{"compound": "KAgFe2Te4", "space_group": "P2", "method": "DFT (r2SCAN)", "heat of formation [eV/atom]": -0.4}
{"compound": "K2Pb2Se3", "space_group": "R3", "method": "DFT (r2SCAN)", "cell volume per atom [Å³ per atom]": 33}
{"compound": "In2AlP2As", "space_group": "P3m1", "method": "DFT (PBEsol)", "lowest q = 0 optical phonon frequency ν_opt (minus sign if imaginary) [cm⁻¹]": 48.25}
{"compound": "beta-Zr", "space_group": "Im-3m", "method": "DFT (PBE)", "electronic DOS in a window of about ±0.2 eV centered on the Fermi energy [states/eV per atom]": 1.844, "average band velocity magnitude at EF [10⁵ m/s]": 4.062, "energy relative to hcp [meV atom⁻¹]": 83.95}
{"compound": "TiTaWC3", "space_group": "I4mm", "method": "PET-OMat-S (machine-learned potential)", "remark": "without LO-TO splitting", "top zone-centre optical mode [cm⁻¹]": 694}
{"compound": "rocksalt YN", "system": "(001) surface, film thickness 7.4 Å", "method": "DFT-LDA", "calculated lowest direct bandgap [eV]": 0.259, "measured": "bulk YN (Fm-3m): smallest direct gap 1.45 eV (powder, optical absorption edge)"}
{"compound": "Cs2YF5", "space_group": "P4/mmm", "method": "DFT (r2SCAN)", "net spin moment [μB per atom]": 0.0}
{"compound": "antifluorite Mg2Sn", "space_group": "Fm-3m", "method": "DFT (PBEsol)", "cell volume per atom [Å³ per atom]": 26, "measured": "volume 25.80 Å³/atom (diffraction)"}
{"compound": "Li4H3", "space_group": "R-3m", "method": "r²SCAN, for the best-conducting or the mean polarisation", "threshold energy for interband transitions to give ε″ = 1 (most conductive or averaged polarisation) [eV]": 4.11, "lowest plasmon energy for the most conductive or the average polarisation [eV]": 1.83}
{"compound": "ordered CdI1.75Cl0.25", "space_group": "P3m1", "method": "r²SCAN+rVV10", "cell volume per atom [Å³ per atom]": 34}
{"compound": "CaGa2O(BO3)2", "space_group": "Ama2", "method": "hybrid DFT (HSE06)", "heat of formation [eV/atom]": -2.5}
{"compound": "smithsonite (ZnCO3)", "method": "DFT (PBEsol)", "conduction-band effective mass [m_0]": 0.67}
{"compound": "BaUO2Br6", "space_group": "P21", "method": "hybrid DFT (HSE06)", "calculated VBM–CBM gap [eV]": 2.9}
{"compound": "hcp Hf", "system": "(0001) biaxial strain, ε = +2%", "method": "DFT (PBEsol)", "cell length a [Å]": 3.223, "c-axis lattice parameter [Å]": 4.931, "crystallographic density Dx [g/cm^3]": 13.36, "average nearest-neighbour interatomic distance [Å]": 3.089, "shortest Hf–X distance (X in the first shell) [Å]": 3.089, "maximum first-shell bond length around hafnium [Å]": 3.223, "measured": "unstrained Hf (hcp, P63/mmc): a = 3.2, c = 5.08 Å, density 13.3 g/cm³ (298 K)"}
{"compound": "TlPb2Nb3O10", "space_group": "Pmc21", "method": "DFT (r2SCAN)", "remark": "or more", "heaviest principal electron mass [m_0]": 50}
{"compound": "NaMnBi", "space_group": "P4/nmm", "method": "DFT (r2SCAN)", "net spin moment [μB per atom]": 0.0}